DFT results

formula; space group; system; functional; volume [Å³/atom]; measured
Ag4Al; Immm; at 5 GPa; WC; 15.8; -
cubic Fr2PdBr6; Fm-3m, no. 225; -; hybrid DFT (HSE06); 37.9; -
monoclinic Ni2CuAl3; P2/m, no. 10; -; DFT (PBEsol); 12.1; -
tetragonal FePdPtZn; I-4m2, no. 119; -; DFT (r2SCAN); 14.0; -
orthorhombic C6H7ClO4S; P2_12_12_1, no. 19; -; r2SCAN+rVV10; 10.1; volume 10.61 Å³/atom (100 K, diffraction)
orthorhombic SmYO2Br2; Imma, no. 74; (001) plane strained biaxially by +1%; MACE-MPA-0+D3(BJ) (machine-learned potential); 20.7; -
Bi2GeO5; Pnma; -; DFT (r2SCAN); 15.0; volume 13.78 Å³/atom (diffraction)
triclinic Cu2VO3; P-1, no. 2; -; r2SCAN+U; 11.2; -
tetragonal TaW6Al; P4/mmm, no. 123; -; DFT (PBEsol); 15.8; -
tetragonal CS2 (carbon bisulfide); P4_2/mnm, no. 136; -; rev-vdW-DF2; 26.6; -
hexagonal Ti3GaN2; P6_3/mmc, no. 194; under 2.5 GPa pressure; HISS; 11.3; -
ZnSbF5; Cc; -; DFT (r2SCAN); 14.9; -